DFT results

We ran r²SCAN on ErMnSi in Pnma and found that its orbital-resolved DOS at EF for Er 5d (eV⁻¹ per Er atom) is 0.97, its orbital-resolved DOS at EF for Mn 3d (eV⁻¹ per Mn atom) is 0.88 and its orbital-resolved DOS at EF for Si 3p (eV⁻¹ per Si atom) is 0.16.

We ran r²SCAN+rVV10 on Hf₂Se₅ in P2₁/m and found that its theoretical band gap is 0.8 eV.

When FeNi₁₂Pt₃ in P4/mmm is calculated with r²SCAN + spin-orbit coupling, the μ₀M_spin is 0.86 T.

We ran r²SCAN+rVV10 with HSE06 band edges on the NbFeSb (110)/PbBi₂S₄ (001) heterojunction and found that its hole barrier from the film into the substrate is 0.71 eV.

When KNdW₂O₈ in C2/m is calculated with r²SCAN, the rms vibrational amplitude of K in the a direction at 298 K is 0.105 Å, the root-mean-square displacement of potassium atoms along b at 298 K is 0.149 Å, the u_rms,∥c(K, 298 K) is 0.106 Å, the rms vibrational amplitude of Nd in the a direction at 298 K is 0.072 Å, the root-mean-square displacement of neodymium atoms along b at 298 K is 0.069 Å and the u_rms,∥c(Nd, 298 K) is 0.075 Å.

We ran r²SCAN + spin-orbit coupling on electrons in Ca3LaP2N in Immm (remark: The undoped crystal's own electrons and holes change the coefficient by 10 μV/K or more up to 10¹⁸ per cm³ at 900 K, and the second set's often at heavier doping and lower temperature too. Those values hang on the gap, and on giving electrons and holes the same relaxation time. r2SCAN usually makes a gap too narrow. HSE06 gives these bands a gap of 1.41 eV) and found that its maximum power factor divided by relaxation time at 300 K with a Seebeck coefficient magnitude of at least 100 μV/K is 3.4 ×10¹⁰ W/(m K² s), its maximum power factor divided by relaxation time at 600 K with a Seebeck coefficient magnitude of at least 100 μV/K is 10 ×10¹⁰ W/(m K² s) and its maximum power factor divided by relaxation time at 900 K with a Seebeck coefficient magnitude of at least 100 μV/K is 27 ×10¹⁰ W/(m K² s).

When P_N (site 6 of 6) in Sc₃GaAl₂N₆ in P3m1 (1 of 18 replaced) is calculated with HSE, the theoretical maximum gap around the Fermi energy is 3.590 eV and the theoretical energy separation between the highest filled and lowest empty states is 3.590 eV.

We ran r²SCAN on SrAu₃Al₂ in Pnma and found that its modulus of rigidity is 31.9 GPa, its Young's modulus E is 84.8 GPa, its Poisson's ratio is 0.33, its density is 9.68 g/cm^3, its bulk modulus is 83.2 GPa and its universal elastic anisotropy index is 0.16.

When Ti₂GeN in P6₃/mmc is calculated with r²SCAN, the formation energy is -1.3 eV/atom.

When CuTa₂O₆ in P1̄ is calculated with r²SCAN+U, the TN is 8.9 K, the mean-field transition temperature TMF is 23 K, the paramagnetic Curie temperature θp is -30 K, the magnon bandwidth W is 14 meV, the highest magnon speed is 12 km s⁻¹ and the slowest spin-wave velocity vsw is 0.37 km s⁻¹.

When SrIn6Sn5 in Immm is calculated with r²SCAN, the width of the hyperbolic frequency range is 0.00 eV and the average interband ε₂ between 800 and 2500 nm is 82.

We ran r²SCAN+U on Lu₂Co(SO₄)₂(TeO₃)₂ in P1̄ and found that its opposite-spin valence band edge below the VBM is 0.13 eV and its opposite-spin CBM relative to the overall CBM is 0.33 eV.

We ran GGA-PBEsol on Zn₂Hg₂SSe₃ in R3m and found that its bulk modulus is 59 GPa.

We ran r²SCAN on Mg₄PtAg₃ in P4/mmm and found that its bulk modulus is 83 GPa.

We ran DFT-LDA on KHClI in Pm and found that its lowest zone-center optical phonon frequency (negative if imaginary) is 60.23 cm-1.

We ran HSE06+D3(BJ) on monoclinic CBr₄ in C2/c (at 2 GPa) and found that its lowest zone-center optical phonon frequency (negative if imaginary) is 19.02 cm-1.

We ran r²SCAN on W₃Rh₅ in Amm2 and found that its intraband plasma frequency is 4.16 eV, its r.m.s. Fermi speed is 3.51 ×10⁵ m/s, its ρλ is 11.2 ×10⁻¹⁶ Ω m², its lowest Drude plasma frequency is 3.79 eV, its highest plasma frequency ωp in any direction is 4.36 eV and its product of bulk resistivity and mean free path (ρ0λ) along the optimal axis is 10.8 ×10⁻¹⁶ Ω m².

We ran strained cells' levels (r²SCAN, without spin-orbit coupling) on AgCu₃O₂ in R3̄m (temperature: 900, bands: hse06, carriers: holes, doping: 19) and found that its deformation potential constant for holes is 3.1 eV.

When Sr₂IrPtCN in F222 is calculated with DFT-LDA, the formation energy is -0.6 eV/atom.

When Sr₃Rh₂Pd₂As₄ in P3̄m1 is calculated with HSE, the theoretical band gap is 0.0 eV.

When Zr₄NiGe in I422 is calculated with r²SCAN, the ρ × λ (worst axis) is 16.7 ×10⁻¹⁶ Ω m².

When the Si 2p core level of chalcopyrite MgSiP2 in I-42d (reference: silicon, in space group 227) is calculated with r²SCAN, the EB measured from E_VBM is 99.58 eV, the core-level shift is 0.79 eV, the initial-state term of the binding energy shift ΔEB is 0.52 eV and the core-hole screening contribution to the binding energy shift is 0.27 eV.

When Ba₂YGaTe₅ in Cmc2₁ is calculated with GGA-PBEsol, the atomic volume is 34 Å3/atom. Measurements on it find a volume of 34.73 Å³/atom (153 K, diffraction).

When TaCoIr2 in P4/mmm is calculated with r²SCAN (remark: metallic, and in good metals electrons carry most of the heat), the bulk modulus divided by modulus of rigidity is 1.76, the longitudinal sound velocity is 5.17 km s⁻¹, the shear-wave speed cs is 2.94 km s⁻¹, the average acoustic velocity is 3.27 km s⁻¹, the Debye characteristic temperature is 403 K and the minimum lattice contribution to the thermal conductivity is 1.1 W/mK.